Calculated properties

C6H18F4O2P2Si in P2_1/c was studied in r2SCAN+rVV10, where its computed band gap equals 6.94 eV.
RhCo2ScC in P4/mmm was studied in HSE, where its computed band gap equals 0.00 eV.
CoInF6 in P-1 was studied in r2SCAN+U, where its computed band gap equals 2.38 eV.
Within HSE12, FeCo5Pd2 in P3m1 is found to have a computed band gap of 0.00 eV.
C6HCl2N3O6 in C2 (at 1.5 GPa) was studied in DD-RSH-CAM, where its computed band gap equals 5.23 eV.
Within HSE, C12H18N2Zn in P-1 is found to have a computed band gap of 3.39 eV.
Within r2SCAN+U, NpTlLiBr5 in C2/c is found to have a computed band gap of 2.68 eV.
AgF2 in Immm was studied in LDA, where its computed band gap equals 0.00 eV. Experiment gives AgF2 (alpha-AgF2, Pbca) a band gap of 2.2 eV (ceramic, spectroscopic ellipsometry).
K2SnBr6 in P21/c was studied in HSE, where its computed band gap equals 2.82 eV.
Within r²SCAN, Ga2CuPt4Ni in P4/mmm is found to have a computed band gap of 0.00 eV.